Calculations on Rb2PdI2Cl2 [Pmm2] with r2SCAN+rVV10 yield an EFG tensor eigenvalue Vzz for I of 63.1 ×10²¹ V/m², an EFG asymmetry parameter η at the I site of 0.07, an I NQCC (absolute value) of 1049 MHz, a maximum iodine nuclear quadrupole resonance (NQR) frequency of 314 MHz, an EFG tensor eigenvalue Vzz for Cl of 14.5 ×10²¹ V/m² and an EFG asymmetry parameter η at the Cl site of 0.20. With r2SCAN, we obtain for ScZrN [P-6m2] a worst-axis ρ0λ of 57.7 ×10⁻¹⁶ Ω m². Calculations on monoclinic RbAsS₂ [Cc, No. 9] with LDA yield a VRH shear modulus G of 5.73 GPa, a polycrystalline Young's modulus (Hill) of 15.45 GPa, a Poisson's ratio νH in the Hill approximation of 0.348, a longitudinal sound velocity vl (polycrystalline) of 2.762 km s⁻¹ and a vt (polycrystal) of 1.335 km s⁻¹. Calculations on Y6ScIn2 [C2/m] with r2SCAN yield a stiffness coefficient c11 of 79.5 GPa, a stiffness coefficient c12 of 33.5 GPa, a stiffness coefficient c13 of 32.3 GPa, a stiffness coefficient c22 of 85.0 GPa, a stiffness coefficient c23 of 37.3 GPa and a stiffness coefficient c33 of 82.1 GPa. With r2SCAN+SOC, we obtain for a sheet of TaMoS2Se2 [P2/m] (1 layer) (remark: doubtful) a work function Φ of 6.0 eV. With r2SCAN, we obtain for half-Heusler GaLiSi (remark: without LO-TO splitting) a maximum zone-center phonon frequency (no LO-TO splitting) of 329 1/cm. Calculations on L12 Pd₃Mn with r2SCAN yield an incompressibility of 162 GPa. With r2SCAN+rVV10, we obtain for rhombohedral Cs₅As₂Br₁₂ [R3̄m, No. 166] a volume of 39 A^3/atom. Calculations on As2Te5 [C2/m] (+2% biaxial strain in the (100) plane) with LDA yield a calculated band gap Eg of 0.0 eV. Calculations on orthorhombic ordered WSe₁.₅Te₀.₅ [Pmm2, No. 25] with optB88-vdW yield a calculated largest energy gap near the Fermi level of 0.954 eV and a calculated energy gap between occupied and unoccupied states of 0.954 eV. With HSE06 + SOC, we obtain for n-type carriers in tetragonal TaIrO₄ [I4₁md, No. 109] a maximum PF/τ at 300 K with a Seebeck coefficient of at least 100 μV/K in magnitude of 11 ×10¹⁰ W/(m K² s). With r2SCAN+rVV10, we obtain for monoclinic Bi₂Tl₃AsTe₆ [C2/m, No. 12] a number of electrons in occupied 6p states per Bi atom of 2.6, a bismuth 6p band centre (filled states only, valence band top at zero) of -3.65 eV, a number of electrons in occupied 4s states per As atom of 2.0, an arsenic 4s band centre (filled states only, valence band top at zero) of -10.62 eV, a number of electrons in occupied 4p states per As atom of 2.9 and an arsenic 4p band centre (filled states only, valence band top at zero) of -3.95 eV. With r2SCAN, we obtain for rhombohedral Ni₂Sb₃ [R3̄c, No. 167] a calculated band gap Eg of 0.0 eV. With PET-OMAD-S (machine-learned potential), we obtain for tetragonal InSi₅ [P4/mmm, No. 123] a lowest ω_opt(Γ) (< 0 if imaginary) of 52.06 1/cm. With the RPA on the bulk modulus (on r2SCAN's orbitals), we obtain for orthorhombic Ni₄Y₃As₄ [Immm, No. 71] a bulk modulus K calculated within the RPA of 133.3 GPa. With r2SCAN, we obtain for the (131) tetragonal Sn₁₃Ni₄Ca₇ surface [P4/m, No. 83] (Ni termination above Ni and Sn) a work function Φ of 3.9 eV. Calculations on rhombohedral Ga₆PdIrBa₂ [R3̄m, No. 166] with r2SCAN yield a stiffness coefficient c11 of 132 GPa, a stiffness coefficient c12 of 55.7 GPa, a stiffness coefficient c13 of 49.4 GPa, a stiffness coefficient c33 of 123 GPa, a stiffness coefficient c44 of 45.7 GPa and a stiffness coefficient c14 of -20.0 GPa. Calculations on orthorhombic AlDyO₃ (at 300 K) with r2SCAN yield a frequency at 50% cumulative lattice thermal conductivity for 100 nm grains of 86 1/cm and a frequency at 90% cumulative lattice thermal conductivity for 100 nm grains of 436 1/cm. Calculations on a neutral palladium interstitial (Pdᵢ) in tetragonal Ag₃Au₁₂Pd [P4/mmm, No. 123] (32-atom cell, from the pure elements) with PBEsol yield an energy of formation of 3.9 eV. With r2SCAN, we obtain for WFe22B6 [F-43m] an EFG tensor eigenvalue Vzz for W of 0.00 ×10²¹ V/m², an EFG tensor eigenvalue Vzz for B of 0.38 ×10²¹ V/m², an EFG asymmetry parameter η at the B site of 0.16, a B NQCC (absolute value) of 0.376 MHz and a maximum boron nuclear quadrupole resonance (NQR) frequency of 0.189 MHz. With r2SCAN, we obtain for tetragonal Sn₄ZnMn [I4/mcm, No. 140] a Zn NQCC (absolute value) of 10.7 MHz, a maximum zinc nuclear quadrupole resonance (NQR) frequency of 3.21 MHz, an EFG tensor eigenvalue Vzz for Sn of 7.97 ×10²¹ V/m² and an EFG asymmetry parameter η at the Sn site of 0.83. Calculations on trigonal Cu₃MgO₆H₆Cl₂ [P3̄m1, No. 164] (at 300 K) with r2SCAN+rVV10 yield a median phonon mean free path for heat conduction of 31 nm, a thermal-conductivity-weighted median phonon group velocity of 2.9 km s⁻¹ and a median relaxation time τ of the heat carriers of 8.7 ps. Calculations on delafossite CoPdO₂ [R3̄m, No. 166] with OFR2 yield a calculated band gap Eg of 0.0 eV. When it is measured, the band gap is 0 eV (a metal, no gap). Calculations on magnesium on the gallium site (Mg(Ga)) in orthorhombic AlGa₂N₃ [Imm2, No. 44] (in the growth that favours it most) with r2SCAN with HSE06 band edges (remark: further charges may be stable) yield a formation energy for EF in the middle of the band gap of 0.85 eV.